Simulation summary

compound & space group & measured & method & r2SCAN-calculated ε$_{inf}$ \\
\hline
Sr2BiScO6 & P21/c & - & r2SCAN meta-GGA & 4.42 \\
Li$_2$Nb$_4$O$_{11}$ (lithium niobium oxide) & No. 15 & - & r2SCAN meta-GGA & 5.44 \\
Ca7Pb6La2Ge6Si3O34 & Pm & - & r2SCAN meta-GGA & 3.61 \\
K$_4$OBr$_2$ & No. 139 & - & r2SCAN meta-GGA & 2.56 \\
Tl$_2$Ti$_2$O$_7$ (thallium titanium oxide) & No. 12 & - & r2SCAN meta-GGA & 4.92 \\
monoclinic LaTaO$_4$ & No. 14 & electronic permittivity = 4.63 (monoclinic P21/c, ceramic, 300 K, infrared reflectivity fit) & r2SCAN meta-GGA & 4.74 \\
Cd2TeO5 & C2/c & - & r2SCAN meta-GGA & 4.30 \\
MgZnSe2 & Pmn21 & - & r2SCAN meta-GGA & 5.20 \\
Na₃NdCl₆ & R3, rhombohedral & - & r2SCAN meta-GGA & 2.61 \\
Ba$_3$Bi$_2$O$_8$ (barium bismuth oxide) & No. 166 & - & r2SCAN meta-GGA & 4.03 \\
Mg2CdZnS4 & I-42m & - & r2SCAN meta-GGA & 4.54 \\
Ag$_2$CdGeTe$_3$Se & No. 8 & - & r2SCAN meta-GGA & 11.52 \\
SrPdH$_4$ (strontium palladium hydride) & No. 15 & - & r2SCAN meta-GGA & 5.16 \\
Sm$_3$InS$_6$ (samarium indium sulfide) & No. 58 & - & r2SCAN meta-GGA & 7.43 \\
Sc3Ga5O12 & Cm & - & r2SCAN meta-GGA & 3.85 \\